Computed values

Lu(OH)Se (P21/m) / r2SCAN shifted to the HSE06 gap / refractive index at long wavelengths: 2.27 / electronic permittivity: 5.14 / refractive index at 589 nm: 2.36 / birefringence at long wavelengths: 0.248 / birefringence at 589 nm: 0.302 / Abbe number: 18
Nb2TiO7 (P1, triclinic) / r2SCAN shifted to the HSE06 gap / refractive index at long wavelengths: 2.19 / electronic permittivity: 4.80 / refractive index at 589 nm: 2.27 / birefringence at long wavelengths: 0.043 / birefringence at 589 nm: 0.044 / Abbe number: 21; vs lab value: Nb2TiO7 (alloy, C2/m): refractive index 2.37 (at 589 nm, spectroscopic ellipsometry)
Fr2SCl6 (Fm-3m, cubic) / r2SCAN+rVV10 shifted to the HSE06 gap / refractive index at long wavelengths: 2.10 / electronic permittivity: 4.40 / refractive index at 589 nm: 2.25 / Abbe number: 8.3 / onset of direct absorption at 1 per μm: 3.21 eV / theoretical onset above band gap: 0.18 eV
GdNa3Br3Cl3 (R3, rhombohedral) / r2SCAN+rVV10 shifted to the HSE06 gap / refractive index at long wavelengths: 1.65 / electronic permittivity: 2.72 / refractive index at 589 nm: 1.67 / birefringence at long wavelengths: 0.001 / birefringence at 589 nm: 0.001 / Abbe number: 49
NpSc2Ba3O9 (P-3m1, trigonal) / r2SCAN shifted to the HSE06 gap / refractive index at long wavelengths: 2.07 / electronic permittivity: 4.27 / refractive index at 589 nm: 2.12 / birefringence at long wavelengths: 0.000 / birefringence at 589 nm: 0.001 / Abbe number: 27
FeMnNa2O4 (P2/m, monoclinic) / r2SCAN+U shifted to the HSE06 gap / refractive index at long wavelengths: 2.04 / electronic permittivity: 4.18 / refractive index at 589 nm: 2.17 / birefringence at long wavelengths: 0.389 / birefringence at 589 nm: 0.567 / onset of direct absorption at 1 per μm: 2.64 eV
In2CaF8 (C2/m, monoclinic) / r2SCAN shifted to the HSE06 gap / refractive index at long wavelengths: 1.56 / electronic permittivity: 2.43 / refractive index at 589 nm: 1.57 / birefringence at long wavelengths: 0.031 / birefringence at 589 nm: 0.032 / Abbe number: 79
RbBr2Cl (R3m) / r2SCAN+rVV10 shifted to the HSE06 gap / refractive index at long wavelengths: 1.99 / electronic permittivity: 3.98 / refractive index at 589 nm: 2.10 / birefringence at long wavelengths: 0.914 / birefringence at 589 nm: 1.107 / onset of direct absorption at 1 per μm: 3.50 eV
AuBiTe2 (R-3m, rhombohedral) / r2SCAN shifted to the HSE06 gap + spin-orbit coupling / refractive index at long wavelengths: 3.86 / electronic permittivity: 14.9 / refractive index at 589 nm: 4.73 / birefringence at long wavelengths: 0.083 / birefringence at 589 nm: 1.473 / onset of direct absorption at 1 per μm: 0.87 eV
Ga2NaCsH8 (R-3, rhombohedral) / r2SCAN shifted to the HSE06 gap / refractive index at long wavelengths: 1.62 / electronic permittivity: 2.63 / refractive index at 589 nm: 1.65 / birefringence at long wavelengths: 0.009 / birefringence at 589 nm: 0.009 / Abbe number: 32
PaGeO4Br (C2/m, monoclinic) / r2SCAN shifted to the HSE06 gap / refractive index at long wavelengths: 2.06 / electronic permittivity: 4.26 / refractive index at 589 nm: 2.15 / birefringence at long wavelengths: 0.189 / birefringence at 589 nm: 0.233 / Abbe number: 16
Cu2Mg3(AsO4)3 (C2/c) / r2SCAN shifted to the HSE06 gap / refractive index at long wavelengths: 1.75 / electronic permittivity: 3.06 / refractive index at 589 nm: 1.78 / birefringence at long wavelengths: 0.060 / birefringence at 589 nm: 0.070 / onset of direct absorption at 1 per μm: 3.06 eV